According to DFT-PBE, B1 RbCl (under 2 GPa) has an isobaric heat capacity C_p at T = 300 K of 50.16 J/(mol K) and an entropy S at T = 298.15 K of 90.34 J/(mol K). When RbCl (Fm-3m) at ambient pressure is measured, the heat capacity is 52.4 J/(mol K) (298.15 K, evaluated compilation) and the standard entropy is 95.9 J/(mol K) (298 K).
According to DFT-PBEsol, rhombohedral ordered Al0.25Sc0.25In0.5N [R-3m, No. 166] has an isobaric heat capacity C_p at T = 300 K of 40.42 J/(mol K), an entropy S at T = 298.15 K of 38.22 J/(mol K) and a direction-averaged n(0) of 2.902.
According to DFT-PBE, rocksalt RbBr [Fm-3m, No. 225] (under 4.5 GPa) has an isobaric heat capacity C_p at T = 300 K of 49.68 J/(mol K) and an entropy S at T = 298.15 K of 96.46 J/(mol K). Experiment gives RbBr (Fm-3m) at ambient pressure a heat capacity of 12.68 cal/(mol K) (298 K) and a standard entropy of 110 J/(mol K) (298.15 K, evaluated compilation).
At the DFT-PBEsol level, trigonal scandium gallium aluminum nitride (ScGaAlN3) [P3m1, No. 156] shows an isobaric heat capacity C_p at T = 300 K of 113.46 J/(mol K), an entropy S at T = 298.15 K of 94.62 J/(mol K) and a direction-averaged n(0) of 2.829.
At the DFT-PBEsol level, chalcopyrite AlCuTe2 shows an isobaric heat capacity C_p at T = 300 K of 94.20 J/(mol K) and an entropy S at T = 298.15 K of 150.48 J/(mol K).
At the PET-OMAD-S (machine-learned potential) level, rocksalt ScSb [Fm-3m, No. 225] shows an isobaric heat capacity C_p at T = 300 K of 48.52 J/(mol K) and an entropy S at T = 298.15 K of 70.32 J/(mol K).
According to DFT-PBEsol, tetragonal scandium bismuth antimonide (Sc2BiSb) [P4/mmm, No. 123] has an isobaric heat capacity C_p at T = 300 K of 96.84 J/(mol K) and an entropy S at T = 298.15 K of 150.20 J/(mol K).
At the DFT-PBEsol level, NaCl-type RbI (under 1 GPa) shows an isobaric heat capacity C_p at T = 300 K of 51.26 J/(mol K) and an entropy S at T = 298.15 K of 112.52 J/(mol K). In the lab, RbI (Fm-3m) at ambient pressure shows a heat capacity of 53.2 J/(mol K) (298 K) and a standard entropy of 28.21 cal/(mol K) (298 K).
At the DFT-PBEsol level, rhombohedral MgGeN2 [R-3m, No. 166] shows an isobaric heat capacity C_p at T = 300 K of 74.04 J/(mol K), an entropy S at T = 298.15 K of 58.56 J/(mol K), a direction-averaged n(0) of 2.509 and a Δn (n_e − n_o) of -0.198.